{"compound": "YP", "space_group": "Fm-3m", "lab value": "volume 22.69 Å³/atom (diffraction)", "method": "SevenNet-0 (machine-learned potential)", "volume [Å³/atom]": 22.9}
{"compound": "Li2Mg2Te3", "space_group": "R-3m, no. 166", "method": "r2SCAN+rVV10", "magnetic moment [Bohr magnetons per atom]": 0.00}
{"compound": "cubic antiperovskite Ca3NSb", "method": "GGA-PBEsol", "remark": "without LO-TO splitting", "highest Γ-point phonon frequency [1/cm]": 320}
{"compound": "BaHg4In2Ge2", "space_group": "P4/mmm, no. 123", "method": "GGA-PBEsol", "volume [Å³/atom]": 24.7}